[measured] RbSmGeSe4 (P212121, 28 atoms per cell, 298 K, diffraction): unit cell volume = 837.7 Å³, or 29.92 Å³ per atom
[measured] KBiP2S6 (P21, 20 atoms per cell, 293 K, diffraction): unit cell volume = 485 Å³, or 24.25 Å³ per atom
[measured] CdH8C6N6O6 (P21/c, Z = 2, 298 K, diffraction): unit cell volume = 570.5 Å³, or 10.56 Å³ per atom
[measured] Ce2C3 (Pu2C3 type, cubic, I-43d, Z = 8): unit cell volume = 602.8 Å³, or 15.07 Å³ per atom
[measured] Fe0.75Ge0.25 (alloy, Mg3Cd type (DO19), P63/mmc, 8 atoms per cell): unit cell volume = 98.58 Å³, or 12.32 Å³ per atom
[measured] LaRuSi3 (tetragonal BaNiSn3 type, I4mm, 10 atoms per cell, powder X-ray diffraction): unit cell volume = 180.3 Å³, or 18.03 Å³ per atom
[measured] Te2H2O3F4 (Fdd2, Z = 8, diffraction): unit cell volume = 1156 Å³, or 13.14 Å³ per atom
[measured] SiO2 (cubic, P213, Z = 8): unit cell volume = 370.1 Å³, or 15.42 Å³ per atom
[measured] TlSbO3 (2Ha, P-31c, 20 atoms per cell): unit cell volume = 348 Å³, or 17.40 Å³ per atom
[measured] Nb2O5 (C2/c, Z = 4, diffraction): unit cell volume = 333.6 Å³, or 11.91 Å³ per atom
[measured] H7C2N (P21/c, 40 atoms per cell, 150 K, diffraction): unit cell volume = 319.2 Å³, or 7.98 Å³ per atom
[measured] AgB(CN)4 (P-43m, 10 atoms per cell, single crystal, single-crystal X-ray diffraction): unit cell volume = 188.3 Å³, or 18.83 Å³ per atom
[measured] CoH8C6N6O2 (C2/m, Z = 2, 293 K, diffraction): unit cell volume = 504.9 Å³, or 10.98 Å³ per atom
[measured] Tl3AsS3 (R3m, hexagonal axes, 21 atoms per cell, single crystal, single-crystal diffraction): unit cell volume = 554.4 Å³, or 26.40 Å³ per atom
[measured] Ca5(PO4)3Cl (apatite, P63/m, 42 atoms per cell, X-ray powder diffraction): unit cell volume = 541.8 Å³, or 12.90 Å³ per atom
[measured] K3P2H7C4O12 (P-1, 56 atoms per cell, diffraction): unit cell volume = 695.3 Å³, or 12.42 Å³ per atom
[measured] Ba2YbNbO6 (Fm-3m, Z = 4, powder X-ray diffraction): unit cell volume = 589.3 Å³, or 14.73 Å³ per atom
[measured] Ce3Al (P63/mmc, 8 atoms per cell, polycrystal, X-ray diffraction): unit cell volume = 230 Å³, or 28.75 Å³ per atom
[measured] La2Co3 (Cmce, 20 atoms per cell, diffraction): unit cell volume = 391.8 Å³, or 19.59 Å³ per atom
[measured] CrP (Pnma, Z = 4, diffraction): unit cell volume = 99.77 Å³, or 12.47 Å³ per atom
[measured] InP2H14C3N2O6F (P-1, 58 atoms per cell, 293 K, diffraction): unit cell volume = 530.3 Å³, or 9.14 Å³ per atom
[measured] InRh (Pm-3m, 2 atoms per cell): unit cell volume = 32.65 Å³, or 16.32 Å³ per atom
[measured] VSb2 (I4/mcm, 12 atoms per cell, 293 K, diffraction): unit cell volume = 242.1 Å³, or 20.18 Å³ per atom
[measured] K3InI6O18 (Fdd2, 224 atoms per cell, 293 K, diffraction): unit cell volume = 3699 Å³, or 16.51 Å³ per atom
[measured] FeO (wustite, NaCl type, Fm-3m, Z = 4, Fe-deficient, Fe0.83-0.95O): unit cell volume = 79.51 Å³, or 9.94 Å³ per atom
[measured] URu2Si2 (ThCr2Si2 type, I4/mmm, Z = 2, 294 K): unit cell volume = 163.4 Å³, or 16.34 Å³ per atom
[measured] Sm3S4 (Th3P4 type, I-43d, Z = 4): unit cell volume = 618.4 Å³, or 22.09 Å³ per atom
[measured] H2C3S2N (P21/c, 32 atoms per cell, 291 K, diffraction): unit cell volume = 449.9 Å³, or 14.06 Å³ per atom
[measured] Ti (β, Im-3m, 2 atoms per cell): unit cell volume = 36.17 Å³, or 18.08 Å³ per atom
[measured] K3NiO2 (P41212, 24 atoms per cell, diffraction): unit cell volume = 512.2 Å³, or 21.34 Å³ per atom
[measured] CuSe (P63/mmc, 12 atoms per cell, powder, X-ray diffraction): unit cell volume = 231.8 Å³, or 19.32 Å³ per atom
[measured] GeH4 (P212121, 20 atoms per cell, 5 K, time-of-flight neutron powder diffraction): unit cell volume = 272.4 Å³, or 13.62 Å³ per atom